Simulation summary

Calculations on Sn₂Ga₂Y₃ (space group #71) with r2SCAN yield an elastic constant C44 of 35.5 GPa, an elastic constant C55 of 37.2 GPa and an elastic constant C66 of 70.8 GPa. In experiments on RuSmGe (Pnma), the volume is 19.11 Å³/atom (diffraction). Calculations on RuSmGe (space group #129) with r2SCAN yield a volume of 20.6 A^3/atom. With r2SCAN, we obtain for Al₂AuRbTe₄ (space group #142) a magnetic moment of 0.00 μB/atom. Calculations on Al₉MoNb₂ (space group #69) with PET-OMat-S (machine-learned potential) yield a volume of 15.7 A^3/atom.